Computed values

cubic Au1 Ga1 Ti1 (space group #216) by r²SCAN -> cell volume per atom 18.4 Å³/atom
hexagonal La1 Zn5 (space group #191) by r²SCAN -> cell volume per atom 17.9 Å³/atom; vs experiment: volume 18.36 Å³/atom (296 K, diffraction)
NaAuBr4 (space group I4/mcm) by r2SCAN+rVV10 -> min. optical phonon freq. 37 cm⁻¹, maximum zone-center phonon frequency with LO-TO splitting 238 cm⁻¹, in-phase vibration frequency of Na and its periodic replicas 117 cm⁻¹
tetragonal Hf3 Ni4 Sb4 (space group #121) by HSE -> computed minimum direct energy gap 1.29 eV
trigonal Al3 Au2 Hf3 Ir1 (space group #156) by r²SCAN -> D_calc 12.65 g/cc, energy relative to competing phases 95 meV per atom, cohesive energy of the solid 5.61 eV atom⁻¹, DOS at EF 0.40 per eV per atom
tetragonal Au1 La1 Pb2 (space group #129) by r²SCAN -> D_calc 11.18 g/cc, DOS at EF 0.487 per eV per atom
alpha-Zr, -1.2% uniaxial strain along [11-20] by r²SCAN -> density of states within about 0.2 eV of the Fermi energy 0.854 states/eV per atom, polarization-averaged intraband plasma energy 4.032 eV, bulk resistivity × MFP, directional mean 14.49 10⁻¹⁶ Ω m², E(ε) − E(0) 0.990 meV per atom, tension-positive uniaxial stress -1.384 GPa
SnAs2O6 (space group P-31m) by HSE -> ΔHf -1.21 eV atom⁻¹
CaCO3 (space group Ama2) by HSE -> computed minimum direct energy gap 7.03 eV
hexagonal Cu1 Pb1 Y1 (space group #186) by r²SCAN -> cell volume per atom 22.4 Å³/atom
orthorhombic Cl1 I2 La2 N1 (space group #72) by r²SCAN -> computed Eg 3.29 eV
LaB6 (space group Pm-3m), +3% uniaxial strain along [001] by PBEsol+SOC -> density of states within about 0.2 eV of the Fermi energy 0.135 states/eV per atom
tetragonal In1 Pb2 Tl1 (space group #123) by PBEsol with the coupling to phonons -> γ 9.83 mJ/(mol K²)
HgSi2S5 (space group I-4) by GGA-PBE -> ΔHf -0.54 eV atom⁻¹
monoclinic Ge2 La2 Ni1 (space group #12) by r²SCAN -> D_calc 6.97 g/cc, energy relative to competing phases 54 meV per atom, cohesive energy of the solid 4.85 eV atom⁻¹, DOS at EF 0.67 per eV per atom
tetragonal Al1 B1 N2 (space group #115), +4.5% shear strain between [001] and [100] by r²SCAN -> reciprocal of the direction-averaged inverse hole effective mass 1.214 m₀, E(ε) − E(0) 11.22 meV per atom, tangential stress 9.928 GPa
tetragonal Ca5 Ga1 Zn4 (space group #123) by r²SCAN -> ΔHf -0.28 eV atom⁻¹
tetragonal Cs1 Li1 N6 (space group #122) by r2SCAN+rVV10 -> net magnetic moment μ 0.00 μB/atom
cubic Ce3 In1 N1 (space group #221) by GGA-PBE -> ΔHf -0.82 eV atom⁻¹
hexagonal In1 Ni2 Tm1 (space group #194), no spin by r²SCAN -> cell volume per atom 16.9 Å³/atom
spinel Mg2SiO4 by HSE06@PBE -> computed Eg 6.95 eV; vs experiment: Mg2SiO4 (forsterite, Pnma): band gap 8.7 eV (300 K, normal-incidence specular reflectance)
rhombohedral Cr1 Ga1 O6 V2 (space group #146) by r2SCAN+U -> computed Eg 1.18 eV
trigonal Ba3 Nb2 O9 Ra1 (space group #150) by TASK -> computed Eg,dir^TASK − Eg,fund^TASK 0.02 eV
RbCo2TeO6 (space group C2) by r2SCAN+rVV10 -> G 30 GPa, E 79 GPa